N1 Tc2 in No. 194 was studied in DFT (r2SCAN), where its volume equals 11.1 Å³/atom.
Within r2SCAN+U+rVV10, Br6 Cs2 Mo1 Tl1 in No. 225 is found to have a volume of 36.9 Å³/atom.
Ba1 H1 I1 S1 in No. 186 was studied in MS-B86bl, where its volume equals 36.3 Å³/atom.
Within r2SCAN+rVV10, alpha-metaboric acid (H3B3O6) is found to have a volume of 9.3 Å³/atom. When it is measured, the volume is 10.17 Å³/atom (diffraction).